Calculated properties

When ZrGe2O6 (P-31m) is calculated with PET-MAD-S 1.6 (machine-learned potential) (remark: without LO-TO splitting), the highest optical phonon frequency at Γ is 757 1/cm.
When HgZn8 (I4/mmm, No. 139) is calculated with HSE06 (remark: without LO-TO splitting), the highest optical phonon frequency at Γ is 151 1/cm.
When In4Al2P3Sb3 (P3m1, No. 156) is calculated with GGA-PBEsol (remark: without LO-TO splitting), the highest optical phonon frequency at Γ is 420 1/cm.
When inverse Heusler Mn2RuSn is calculated with HSE06 (remark: without LO-TO splitting), the highest optical phonon frequency at Γ is 238 1/cm.
We ran PET-MAD-S 1.6 (machine-learned potential) on ordered Si0.5Ge0.5 (P3m1, No. 156) (remark: without LO-TO splitting) and found that its highest optical phonon frequency at Γ is 412 1/cm. Measurements on Si0.5Ge0.5 (diamond-type random alloy, Fd-3m) find a highest zone-centre phonon of 490 cm⁻¹ (film, 300 K, Raman scattering).
We ran PET-MAD-S 1.6 (machine-learned potential) on BaAgGaGe2 (I-4m2) (remark: without LO-TO splitting) and found that its highest optical phonon frequency at Γ is 189 1/cm.
We ran r²SCAN on LiAlB14 (Imma, No. 74) (remark: without LO-TO splitting) and found that its highest optical phonon frequency at Γ is 1073 1/cm.
We ran r²SCAN on BaSn3O4 (P-62c, No. 190) (remark: without LO-TO splitting) and found that its highest optical phonon frequency at Γ is 629 1/cm.